Calculated properties

compound & space group & case & observed & theory & remark & result \\
\hline
In3GaAl4N8 & P-4 & neutral Ga-on-In antisite (site 2 of 2), 32-atom cell, from the pure elements & - & rev-vdW-DF2 & doubtful: it includes the strain energy of another functional's geometry & energy of formation -1.09 eV \\
In2CuNi2Pd & Cmmm & - & - & MS0 & doubtful: it includes the strain energy of another functional's geometry & formation energy per atom -0.01 eV/atom \\
F-43m TiCoSb(110)/F-43m InAs(110) interface & - & - & - & r2SCAN+rVV10 & - & work of interfacial separation 2.13 J m-2; shortest film–substrate distance 2.34 Å; potential step due to the interface dipole -0.110 eV \\
Zn3PbO4 & P-4m2 & - & - & BLYP & doubtful & static k value 14.9 \\
PtRb2P2 & Cmcm & - & - & DFT (LDA) & - & volume per atom 26.7 Å3/atom \\
Ca2CuO2Br & R-3m & - & - & DFT (r2SCAN) & - & energy above the convex hull 18 meV per atom; cohesive energy per atom 4.83 eV/atom; calculated density 3.73 g/cm³ \\
PtCaP2O7 & Imma & - & - & DFT (r2SCAN) & - & zz component of the Ca electric-field-gradient tensor in its principal axis system -4.29 ×10²¹ V/m²; EFG asymmetry parameter η at the Ca site 0.13; magnitude of CQ(Ca) 4.23 MHz; highest pure quadrupole resonance frequency of calcium 0.905 MHz; zz component of the P electric-field-gradient tensor in its principal axis system 4.89 ×10²¹ V/m²; EFG asymmetry parameter η at the P site 0.72 \\
CoMnSrAs2 & I-4m2 & - & - & DFT (r2SCAN) & - & magnetic moment per atom 0.00 μ_B/atom \\
glassy SiAlON (25.3 at.% Si, 15.5 at.% Al, 29.6 at.% O and 29.6 at.% N) & - & - & - & r2SCAN+rVV10 & a learned potential made the glass; this method failed its lab check; its conductivities tend to be low & Allen-Feldman thermal conductivity at 600 K 1.61 W/mK \\
LiTh2I3 & I4/mmm & - & - & hybrid DFT (HSE06) & - & theoretical Eg 0.00 eV \\
ZnSnSb2 & I-42d & +3.6% biaxial strain in the (001) plane & - & DFT (PBEsol) & without LO-TO splitting & highest-frequency Γ mode without LO–TO splitting 187 cm^-1 \\
SnPd7P2Te2 & I4/mmm & - & - & DFT (r2SCAN) & - & NN Pd–P separation 2.30 Å; NN Pd–Te separation 2.72 Å; NN Pd–Sn separation 2.79 Å \\
Hg2Fr2F7 & C2/m & - & - & DFT (r2SCAN) & - & luminous transmittance T_lum for a 10 nm thin film 95 %; spectral width of the indefinite-permittivity range 1.50 eV; average imaginary part of the interband relative permittivity (800–2500 nm) 0.50 \\
Am2FeCoO6 & P2_1/c & - & - & r2SCAN+U & - & saturation magnetic polarisation Js 0.73 T \\
In8RuY2 & P4/mmm & - & - & DFT (r2SCAN) & - & formation energy per atom -0.45 eV/atom \\
ordered SrZr0.5Ti0.5O3 & Fm-3m & - & - & DFT (r2SCAN) & - & formation energy per atom -3.50 eV/atom \\
AlCr3 & Pm-3n & indium dopant on an aluminum site, 25% In & - & PBEsol+DMFT & - & highest long-lived on-site d-electron moment in the paramagnetic (PM) phase 0.235 μB; largest instantaneous d-electron local moment 2.018 μB \\
ZrLi2Cl6 & P-31c & - & - & r2SCAN+rVV10 & - & hole effective mass in the ab plane 4.7 m_e; hole eff. mass (c direction) 0.76 m_e \\
AuGe & Pmma & no spin & - & DFT (r2SCAN) & - & volume per atom 20.5 Å3/atom \\
ordered Ga0.5Al0.5BN2 & R3m & - & - & DFT (PBEsol) & - & frequency of the lowest Γ-point optical mode (negative values denote imaginary frequencies) 119.7 cm^-1; mean electronic dielectric constant ε∞ 5.122; direction-averaged n(0) 2.263; Δn (ne − no) 0.001 \\
rhombohedral ErOF & - & - & ErOF (phase not stated): density = 8.65 g/cm³ & DFT (r2SCAN) & 4f levels left out & energy above the convex hull 0.0 meV per atom; calculated density 8.91 g/cm³ \\
Sn4Cs3Br12 & Im-3m & - & - & r2SCAN+rVV10 & - & mean net atomic charge of Cs from Bader analysis 0.88 e; mean net atomic charge of Sn from Bader analysis 1.26 e; mean net atomic charge of Br from Bader analysis -0.64 e \\
Mg2HgZn5Se8 & P3m1 & - & - & DFT (PBEsol) & - & theoretical minimum direct band gap 0.527 eV \\
Mo3TaSe6Te2 & P-6m2 & - & - & rev-vdW-DF2 & - & formation energy per atom -0.55 eV/atom \\
Ti4SiN2 & Cmcm & - & - & DFT (r2SCAN) & - & L* (CIELAB colour) 77; a* coordinate in CIELAB color space 1; CIE b* 8; C* value in CIELAB color space 8 \\
InBiS4 & P2/m & - & - & r2SCAN+rVV10 & - & mean free path above which phonons carry half of the heat at 300 K (Boltzmann transport, r²SCAN) 27.1 nm; 4-phonon to total scattering rate ratio for heat-carrying modes (phonon BTE, r2SCAN, 300 K) 8.0 % \\
Ga2InBP4 & P-42m & - & - & hybrid DFT (HSE06) & doubtful: it includes the strain energy of another functional's geometry & formation energy per atom -0.25 eV/atom \\
NiSi & C2/m & - & NiSi (Pnma): bulk modulus = 165 GPa (powder, 300 K, synchrotron X-ray diffraction in a diamond anvil cell) & DFT (r2SCAN) & - & B0 168 GPa \\
ordered Ba0.8Sr0.2O & I4/m & hydrogen interstitial & - & DD-RSH-CAM & - & (1+/1-) level relative to the valence band maximum 3.80 eV; (1+/1-) level's depth below the conduction band minimum 1.00 eV \\
YbClF & P4/nmm & - & - & DFT (r2SCAN) & without LO-TO splitting & highest-frequency Γ mode without LO–TO splitting 334 cm^-1 \\
Tb2Li3SbS6 & C2/m & - & - & DFT (r2SCAN) & - & NN Li–S separation 2.66 Å; NN Sb–S separation 2.74 Å; NN Tb–S separation 2.74 Å \\
InLa6Ge2S14 & P3 & - & - & DFT (r2SCAN) & - & S 3p PDOS at EF (states/eV/S atom) 0.097 \\